Simulation summary

Zr$_2$N (I4$_1$/amd, #141) was studied in r2SCAN meta-GGA, where its maximum phonon energy equals 66 meV.
Within r2SCAN meta-GGA, GdF3 (Pnma) is found to have a stiffness coefficient c$_{44}$ of 53.8 GPa, a stiffness coefficient c$_{55}$ of 63.4 GPa and a stiffness coefficient c$_{66}$ of 55.6 GPa.
Within r²SCAN+rVV10, Cs2IrOCl5 (Cmcm) is found to have a stiffness coefficient c$_{11}$ of 37.4 GPa, a stiffness coefficient c$_{12}$ of 12.7 GPa, a stiffness coefficient c$_{13}$ of 15.8 GPa, a stiffness coefficient c$_{22}$ of 26.0 GPa, a stiffness coefficient c$_{23}$ of 14.1 GPa and a stiffness coefficient c$_{33}$ of 27.4 GPa.
Within r2SCAN meta-GGA, CaAu2InAl (P4/nmm) is found to have an Im ε$_{inter}$ at ħω = 3 eV of 5.1 and an Im ε$_{inter}$ at ħω = 5 eV of 5.7.
Within r2SCAN meta-GGA, pyrite-type GeN$_2$ is found to have a pressure derivative of the band gap of 40.6 meV/GPa, a calculated bandgap volume deformation potential α$_V$ of -11.1 eV, a calculated change in the smallest direct energy gap per unit volumetric strain of -12.8 eV and a bulk modulus under hydrostatic loading of 274 GPa. Experimentally, it has a bulk modulus of 284 GPa.
herzenbergite (SnS) was studied in r²SCAN+rVV10, where its lattice constant a equals 11.177 angstrom, its cell parameter along the b axis equals 3.956 angstrom and its c equals 4.444 angstrom. When it is measured, a = 11.32, b = 4.05, c = 4.242 Å (diffraction, on the paper's own axes).
CsAm$_2$Cl$_8$ (C2/m, #12) was studied in HSE06 hybrid DFT, where its calculated E$_g$ equals 0.00 eV.
Within r2SCAN meta-GGA, Y$_4$CoPd (C2/c, #15) is found to have a magnetic moment per atom of 0.00 μ_B/atom.
Within r2SCAN meta-GGA, SrPd$_3$Ag$_2$ (P6/mmm, #191) is found to have an electron-phonon coupling strength of 0.23, a partial λ of the lowest three phonon branches relative to λ$_{tot}$ of 44 %, a critical temperature for superconductivity of 0.00 K, an anisotropic T$_c$ of 0.00 K, a phonon-enhanced Sommerfeld coefficient of 5.8 mJ/(K² mol of formula units) and an electronic density of states N(E$_F$) for both spin directions of 0.34 per eV per atom.
Within r2SCAN meta-GGA, ThV$_2$Si$_2$C (P4/mmm, #123) is found to have a C$_{abs}$/V of a small sphere in water (400–700 nm) of 12 μm²/μm³ and a C$_{abs}$/V of a small sphere in water (700–1350 nm) of 5.7 μm²/μm³.
Within DFT (PBEsol), W$_5$Ti$_3$ (Pm, #6) is found to have an atomic volume of 15.9 Å³ per atom.
TlPS$_2$Se$_2$ (C2, #5) (lattice fixed to that of InPS$_2$Se$_2$) was studied in HSE06 hybrid DFT, where its calculated E$_g$ equals 1.72 eV.
GdAsO$_4$ (I4$_1$/a, #88) (lattice fixed to that of GdTaO$_4$) was studied in HSE06 hybrid DFT, where its magnetic moment per atom equals 1.17 μ_B/atom.
Sr$_2$RuH$_6$ (Fm-3m, #225) was studied in r²SCAN+D3(BJ)-ATM, where its wavenumber of the lowest-lying optical phonon at the Brillouin zone centre (negative if imaginary) equals 138.6 cm-1, its mean clamped-ion dielectric constant equals 4.027, its long-wavelength index of refraction (isotropic average) equals 2.007 and its birefringence (n$_e$ − n$_o$) equals 0.000.
Within r²SCAN+rVV10 with HSE06 band edges, R-3m Bi$_2$GeTe$_4$(0001) deposited on Fm-3m Ar(111) is found to have a band offset VBM(film) − VBM(substrate) of 5.93 eV.
AcScIrO$_6$ (P312, #149) was studied in r2SCAN meta-GGA, where its hole effective mass in the ab plane equals 3.9 m_0 and its m$_h$* (∥ c) equals 6.7 m_0.
Within r²SCAN+U, KCu$_3$Cl$_6$ (C2/m, #12) is found to have an atomic volume of 22.4 Å³ per atom.
Within r2SCAN meta-GGA, a random solid solution of Cu$_2$Ti$_{0.75}$La$_{0.25}$In (Fm-3m, #225) is found to have an atomic volume of 16.2 Å³ per atom.
Within r2SCAN meta-GGA, Pd2Pt2Cu5 (P-1) (remark: metallic, and in good metals electrons carry most of the heat) is found to have a bulk modulus divided by modulus of rigidity of 3.50, a longitudinal sound velocity v$_L$ of 4.51 km/s, a transverse sound velocity of 2.05 km/s, a Debye velocity of 2.31 km/s, a Θ$_D$ of 291 K and a glass limit of κ$_{lat}$ of 0.86 W/(m·K).
GaMo$_3$Te$_3$ (P6$_3$/m, #176) was studied in r²SCAN+rVV10, where its formation energy from the elements equals -0.21 eV atom⁻¹.
Ag$_2$ZrTeO$_6$ (R-3, #148) (300 K) was studied in r2SCAN meta-GGA, where its frequency below which phonons contribute 50% of κ$_L$ in 100 nm grains equals 122 cm-1 and its frequency below which phonons contribute 90% of κ$_L$ in 100 nm grains equals 239 cm-1.
WO$_3$ (P4/nmm, #129) was studied in r2SCAN meta-GGA, where its spin-orbit-corrected cohesive energy E$_{coh}$ equals 6.32 eV atom⁻¹. Experimentally, WO3 (P21/c) has a cohesive energy of 6.3217 eV per atom (atomisation enthalpy at 298 K).
UIBr2 (Cmcm) was studied in HSE06 hybrid DFT, where its calculated E$_g$ equals 1.66 eV.
Sr3LaFe2Ta2O12 (P1) was studied in r²SCAN+U shifted to the HSE06 gap, where its static refractive index n(0) equals 2.20, its ε$_∞$ equals 4.84, its n at 589 nm equals 2.26, its zero-frequency electronic birefringence Δn(0) equals 0.129, its birefringence at 589 nm equals 0.071 and its optical absorption edge at 1 μm⁻¹ (direct transitions only) equals 1.16 eV.